DFT results

- Ba2Sr3Al6 (space group P-6m2): DFT-r2SCAN mean Ba Bader volume 32.2 Å^3, mean Sr Bader volume 22.2 Å^3, mean Al Bader volume 33.8 Å^3
- Mn2Pd8Zn (space group C2/m, no. 12): DFT-r2SCAN electric field gradient (EFG) V_zz at manganese nuclei -1.21 ×10²¹ V/m², quadrupole asymmetry parameter for manganese 0.25, absolute value of eQV_zz/h at the manganese nucleus 9.67 MHz, highest ν_NQR(Mn) 2.87 MHz, electric field gradient (EFG) V_zz at zinc nuclei -0.99 ×10²¹ V/m², quadrupole asymmetry parameter for zinc 0.59
- magnesiochromite (MgCr2O4): LAK atomic volume 10.6 Å³/atom [observed: volume 10.33 Å³/atom (diffraction)]
- Ag2CuPS4 (space group I-4): DFT-HSE06 calculated min. direct gap 2.52 eV, calculated SOC-corrected band gap 2.32 eV, density ρ 4.48 g cm⁻³, formation energy ΔE_cp relative to the most competing phases 10 meV atom⁻¹
- Pd2RuTe2 (space group Ibam, no. 72): DFT-HSE06 calculated SOC-corrected band gap 0.00 eV
- Sr2CoCuN (space group P4/mmm, no. 123): DFT-r2SCAN molecular-field ordering temperature 789 K, Curie-Weiss temperature θ_CW -660 K
- double perovskite Sr2NdTaO6, point defect Mg_{Nd}, at the defect's most favorable μ limit: r2SCAN with HSE06 band edges ΔH_f (E_F = E_VBM + E_g/2) 0.52 eV
- Ca2Ge7O16 (space group P-4b2), interstitial Ge: r2SCAN with HSE06 band edges (remark: further charges may be stable) (2+/4+) CTL above the VBM 1.89 eV, (2+/4+) CTL below the CBM 3.17 eV, (0/2+) CTL above the VBM 3.68 eV, (0/2+) CTL below the CBM 1.38 eV
- FeRh2Ir9 (space group P4/mmm, no. 123): DFT-r2SCAN mean Fe Bader volume 9.0 Å^3, mean Rh Bader volume 12.6 Å^3, mean Ir Bader volume 14.8 Å^3
- melt-quenched amorphous Bi19.3W6Nb4Ta4O66.8: r2SCAN+rVV10 (remark: a learned potential made the glass) Cahill-Pohl minimum thermal conductivity at 300 K 0.55 W m-1 K-1, Cahill-Pohl lower limit to the thermal conductivity at high T 0.57 W m-1 K-1, P-wave velocity V_P 3.12 km/s, transverse sound velocity v_t 1.67 km/s
- ilmenite-type NaMgCl3: DFT-r2SCAN √⟨u²⟩ per Cartesian component for Na at 0 K 0.074 Å, √⟨u²⟩ per Cartesian component for Mg at 0 K 0.061 Å, √⟨u²⟩ per Cartesian component for Cl at 0 K 0.061 Å
- TaCo2As2 (space group P-3m1, no. 164), at the lattice parameters of TaCo2P2: MS0 calculated E_g 0.00 eV
- CaBiO3 (space group P21/c, no. 14), holes: r2SCAN+SOC (remark: The undoped crystal's own electrons and holes change the coefficient by 10 μV/K or more up to 10¹⁹ per cm³ at 900 K, and the second set's often at heavier doping and lower temperature too. Those values hang on the gap, and on giving electrons and holes the same relaxation time. r2SCAN usually makes a gap too narrow. HSE06 gives these bands a gap of 1.44 eV) Seebeck coefficient S at T = 300 K and doping concentration 1e+18 cm⁻³ 636 μV K⁻¹, Seebeck coefficient S at T = 300 K and doping concentration 1e+19 cm⁻³ 438 μV K⁻¹, Seebeck coefficient S at T = 300 K and doping concentration 1e+20 cm⁻³ 240 μV K⁻¹, Seebeck coefficient S at T = 300 K and doping concentration 1e+21 cm⁻³ 62 μV K⁻¹
- BaNiCo2F8 (space group P-1, no. 2): r2SCAN+U conduction-band effective mass 3.40 m_e
- CaCuF6 (space group P-1, no. 2): DFT-r2SCAN conduction-band effective mass 15.00 m_e
- C24H42Br2N2S2Si2 (space group P-1): r2SCAN+rVV10 average partial charge on nitrogen by Bader partitioning -1.24 e, average partial charge on hydrogen by Bader partitioning 0.00 e, average partial charge on silicon by Bader partitioning 2.87 e, average partial charge on carbon by Bader partitioning -0.16 e, average partial charge on sulfur by Bader partitioning 0.26 e, average partial charge on bromine by Bader partitioning -0.02 e